{"compound": "mu-Fe6Ta7", "method": "r2SCAN", "largest local moment [μ_B]": 2.29, "saturation magnetization [T]": 0.00, "absolute DOS spin polarization at EF [%]": 0.00, "energy by which FM order is favored over the best competing order [meV per magnetic atom]": -43}
{"compound": "CaLi2", "space_group": "Fd-3m", "method": "r2SCAN", "volume [Å³ per atom]": 28.5, "experiment": "volume = 28.94 Å³/atom (diffraction)"}